tetragonal NbSrNO2 (#108), -0.5% uniaxial strain along [110]; DFT (PBEsol); computed band gap 1.18 eV [experiment: unstrained NbSrNO2 (alloy, I4/mcm): band gap 1.9 eV (optical absorption edge)]
trigonal Pt5SSe8Te (#156), -1% biaxial strain in the (0001) plane; MN12-SX (remark: doubtful); computed band gap 0.35 eV
trigonal NiPb2F6 (#147); hybrid DFT (HSE06); computed band gap 5.47 eV
tetragonal MnLaBaO4 (#107); DFT (r2SCAN); computed band gap 0.00 eV
monoclinic Ga2AgSc8 (#12); DFT (r2SCAN); computed band gap 0.00 eV
monoclinic TaGdO4 (#13), +2% biaxial strain in the (001) plane; hybrid DFT (HSE06); computed band gap 5.75 eV
rhombohedral SnIn2ZnO6 (#146); G0W0 with spin-orbit coupling; computed band gap 3.39 eV
monoclinic SnSbTe3 (#11); hybrid DFT (HSE06); computed band gap 0.00 eV
tetragonal Ga3Co4Mg (#123); hybrid DFT (HSE06); computed band gap 0.00 eV
In3Ga3NP4As (P1), -0.75% biaxial strain in the (010) plane; optB88-vdW; computed band gap 0.25 eV
trigonal GdMnHf16C9N36 (#143); hybrid DFT (HSE06); computed band gap 1.77 eV
tetragonal Sr2LiNTe (#123); hybrid DFT (HSE06); computed band gap 0.96 eV
trigonal GeSi6C (#156), +1.5% biaxial strain in the (0001) plane, other dimensions held; hybrid DFT (HSE06); computed band gap 0.00 eV
ferberite (FeWO4) (P2/c); optB88-vdW; computed band gap 0.06 eV
cubic V4NbTi (#216); PBEsol+DMFT; computed band gap 0.00 eV
full-Heusler AuBa2Sb; hybrid DFT (HSE06); computed band gap 0.96 eV
rhombohedral LaRa2SbO6 (#148), +1.5% uniaxial strain along [11-20], other dimensions held; hybrid DFT (HSE06); computed band gap 5.42 eV
Y2PtSn (P21/m); DFT (r2SCAN); computed band gap 0.00 eV
monoclinic SnH5C2PO3 (#9); hybrid DFT (HSE06); computed band gap 5.08 eV
InSb3SeTe5 (Pm); HSE06+D3(BJ) (remark: doubtful: the gap is so narrow that the bands may be crossed or inverted); computed band gap 0.06 eV
triclinic Zr3Lu4O12 (#1); GW (G0W0@r2SCAN); computed band gap 6.56 eV
PtBr2 (R-3m); hybrid DFT (HSE06); computed band gap 2.66 eV
triclinic Fe2NiSiO6 (#2); hybrid DFT (HSE06); computed band gap 3.48 eV
monoclinic ULiGeO5 (#15); hybrid DFT (HSE06); computed band gap 3.93 eV